Task: estimate the r2SCAN+rVV10 result for non-crystalline (SiO2)0.718(B2O3)0.16(P2O5)0.064(Li2O)0.058 (remark: a learned potential made the glass; the cells have voids).
Answer: phonon entropy S_ph (T = 300 K) 1.71 k_B per atom and zero-point energy 109 meV/atom

Q: What does r²SCAN give for V2W3Cr (Cmmm)?
A: The energy above the ground-state hull is 56 meV/atom, the cohesive energy E_c is 6.14 eV/atom, the density of states at the Fermi energy is 0.46 per eV per atom, the unrenormalized Sommerfeld coefficient γ_0 is 6.48 mJ/(mol K²), the crystal density is 13.8 g/cc and the formation energy with SOC is -0.007 eV/atom.

Task: estimate the r²SCAN result for YZnAl3 (I4mm).
Answer: energy above the ground-state hull 33 meV/atom, cohesive energy E_c 3.66 eV/atom, density of states at the Fermi energy 0.32 per eV per atom, unrenormalized Sommerfeld coefficient γ_0 3.75 mJ/(mol K²) and crystal density 4.16 g/cc

Measurements on Mg3Nb6O11 (P-3m1) find a volume of 11.80 Å³/atom (diffraction).
Q: What does r²SCAN give for Mg3Nb6O11 (P-3m1)?
A: The equilibrium volume at 300 K is 11.93 Å^3/atom, the density ρ at T = 300 K is 5.61 g/cc, the static bulk modulus is 197 GPa, the B(0 K) is 192 GPa, the B(300 K) is 191 GPa and the heat capacity C_p at 300 K is 384 J/(mol K).

Q: What does r2SCAN+rVV10 give for Ba2Cu2SbP (P-6m2, no. 187)?
A: The energy above the ground-state hull is 41 meV/atom, the cohesive energy E_c is 4.00 eV/atom, the density of states at the Fermi energy is 0.16 per eV per atom, the unrenormalized Sommerfeld coefficient γ_0 is 2.28 mJ/(mol K²), the crystal density is 5.91 g/cc and the formation energy with SOC is -0.826 eV/atom.

Q: What does r²SCAN give for BaMgPdAg (R3m, no. 160)?
A: The energy above the ground-state hull is 59 meV/atom, the cohesive energy E_c is 3.11 eV/atom, the density of states at the Fermi energy is 0.34 per eV per atom, the unrenormalized Sommerfeld coefficient γ_0 is 3.20 mJ/(mol K²) and the crystal density is 5.83 g/cc.

As measured, SeO2 (P42/mbc) has a standard entropy of 66.7 J/(mol K) (tetragonal, 298.15 K).
Q: What does r2SCAN+rVV10 give for downeyite (selenium dioxide) (SeO2)?
A: The lattice vibrational entropy at 50 K is 7.2 J/(mol K), the lattice vibrational entropy at 100 K is 20.4 J/(mol K), the lattice vibrational entropy at 200 K is 45.9 J/(mol K), the lattice vibrational entropy at 298 K is 66.6 J/(mol K), the lattice vibrational entropy at 600 K is 110.7 J/(mol K) and the lattice vibrational entropy at 1000 K is 146.7 J/(mol K).

Task: estimate the PBEsol+DMFT result for Ti2Mg3Al3 (Pmmm, no. 47).
Answer: electronic specific-heat coefficient γ 12.512 mJ/(mol K²)

Q: What does r2SCAN+rVV10 give for Tl3Pb2CeTe6 (C2/m, no. 12)?
A: The energy above the ground-state hull is 57 meV/atom, the cohesive energy E_c is 3.35 eV/atom, the density of states at the Fermi energy is 0.61 per eV per atom, the unrenormalized Sommerfeld coefficient γ_0 is 17.4 mJ/(mol K²), the crystal density is 7.72 g/cc and the formation energy with SOC is -0.575 eV/atom.

Task: estimate the r²SCAN result for BaCa2Pt9 (R-3m, no. 166).
Answer: energy above the ground-state hull 0.0 meV/atom, cohesive energy E_c 5.58 eV/atom, density of states at the Fermi energy 0.46 per eV per atom, unrenormalized Sommerfeld coefficient γ_0 13.0 mJ/(mol K²), crystal density 14.41 g/cc and formation energy with SOC -0.770 eV/atom

Task: estimate the r²SCAN result for In7Sn5 (Pmm2).
Answer: cohesive energy E_c 2.66 eV/atom, density of states at the Fermi energy 0.47 per eV per atom, unrenormalized Sommerfeld coefficient γ_0 13.3 mJ/(mol K²), crystal density 7.19 g/cc and formation energy with SOC 0.100 eV/atom

Q: What does PBEsol+DMFT give for RuFeP2 (P21/m) (-0.5% biaxial strain in the (001) plane)?
A: The electronic specific-heat coefficient γ is 8.440 mJ/(mol K²).

Task: estimate the r²SCAN result for Ge3C (Imm2, no. 44).
Answer: orientation-averaged linear thermal expansion coefficient α_L(300 K) 5.121 ×10⁻⁶ K⁻¹, overall Grueneisen parameter (T = 300 K) 0.803, C_p at 300 K 82.60 J/(mol K) and entropy at 298.15 K 95.00 J/(mol K)

Q: What does r²SCAN give for Ti5Rh6Sn (Immm)?
A: The energy above the ground-state hull is 32 meV/atom, the cohesive energy E_c is 5.73 eV/atom, the density of states at the Fermi energy is 0.50 per eV per atom, the unrenormalized Sommerfeld coefficient γ_0 is 14.3 mJ/(mol K²), the crystal density is 8.97 g/cc and the formation energy with SOC is -0.780 eV/atom.

Q: What does r2SCAN+rVV10, harmonic, at constant volume give for Zr3Te2 (I4/mmm, no. 139)?
A: The harmonic phonon specific heat C_ph at 298 K using the r2SCAN functional is 119.5 J/(mol K).

Task: estimate the r²SCAN result for SrIrCuAl5 (Imm2, no. 44).
Answer: energy above the ground-state hull 15 meV/atom, cohesive energy E_c 4.40 eV/atom, density of states at the Fermi energy 0.27 per eV per atom, unrenormalized Sommerfeld coefficient γ_0 5.12 mJ/(mol K²), crystal density 5.41 g/cc and formation energy with SOC -0.544 eV/atom